{"compound": "Lu2O7S2Ti3", "space_group": "P2_1/m", "method": "r2SCAN", "remark": "no self-trapped carrier was found", "energy gain on self-trapping of an excess electron [eV]": 0.00}
{"compound": "Al2P4Sr3", "space_group": "C2/c", "method": "diffusion Monte Carlo on cohesion (with LDA's fixed nodes, against r2SCAN)", "cohesive energy correction ΔE_coh from diffusion quantum Monte Carlo [eV per atom]": -0.10}
{"compound": "β-(In0.125Ga0.875)2O3/β-Al0.75In0.5Ga0.75O3 (substrate: β-Al0.75In0.5Ga0.75O3(001))", "method": "a dielectric-dependent hybrid + SOC", "remark": "this method failed a lab check: barrier for holes", "barrier height for holes going from β-(In0.125Ga0.875)2O3 to β-Al0.75In0.5Ga0.75O3 [eV]": -0.0602}
{"compound": "Ca0.6Hf0.4O1.4 deposited on InAs", "method": "dielectric-dependent PBE0", "remark": "a learned potential made the glass; this method failed its lab check", "theoretical dielectric film band gap (Eg) [eV]": 5.956}
{"compound": "Cs2KAgF6", "space_group": "Fm-3m", "method": "r2SCAN", "Vzz(F) [×10²¹ V/m²]": 12.8, "EFG asymmetry parameter η at the F site": 0.00}
{"compound": "Cr2Mo3N6", "space_group": "Cm", "method": "r2SCAN", "V/N [Å3/atom]": 10.0}
{"compound": "PdPtSi", "space_group": "P4/nmm", "method": "PBEsol+DMFT", "largest paramagnetic-state d-shell local moment at long times [Bohr magnetons]": 0.014, "largest instantaneous d-electron local moment [Bohr magnetons]": 0.711, "mass enhancement m*/m": 1.012}
{"compound": "Cl4Cs2O2U", "space_group": "C2/m", "method": "HSE06+BSE", "remark": "doubtful", "EB of the lowest-lying direct exciton [eV]": 2.771, "energy of the lowest optically active exciton [eV]": 2.796}
{"compound": "InSc8ZnZr2", "space_group": "I4/mmm", "method": "PBEsol", "softest optical mode frequency at q = 0 (negative if unstable) [1/cm]": 70.76}
{"compound": "Bi2Se6Sr3", "space_group": "R-3m", "system": "-1.5% uniaxial strain along [1-100], other dimensions held", "method": "rVV10", "softest optical mode frequency at q = 0 (negative if unstable) [1/cm]": 24.44}
{"compound": "AsCdPSn", "space_group": "I2_12_12_1", "method": "SCAN+rVV10", "theoretical energy gap [eV]": 0.18}
{"compound": "Al4GePt3Sr2", "space_group": "P-4m2", "system": "substitutional Ga impurity at the Ge site, 1 in 4", "method": "rev-vdW-DF2", "electronic DOS in a window of about ±0.4 eV centered on the Fermi energy [states/eV per atom]": 0.485}
{"compound": "H2CdO2", "space_group": "Cm", "method": "PBEsol", "ε(0)": 8.8}
{"compound": "β-Ga2O3", "system": "Cl–Si complex (Cl_O–Si_Ga)", "method": "r2SCAN", "remark": "at or just beyond a band edge in HSE06", "(+2/0) level relative to the valence band maximum [eV]": 3.50}
{"compound": "2H-S2Ta", "space_group": "P6_3/mmc", "system": "+3% uniaxial strain along [1-100]", "experimental value": "unstrained S2Ta (2H, P63/mmc): highest zone-centre phonon 400 cm⁻¹ (Raman spectroscopy)", "method": "rev-vdW-DF2", "remark": "without LO-TO splitting", "highest-frequency Γ mode without LO–TO splitting [1/cm]": 393}
{"compound": "Ga2Al2NP3", "space_group": "P3m1", "system": "-1.5% uniaxial strain along [0001]", "method": "B3PW91", "theoretical direct gap Eg,dir [eV]": 1.451}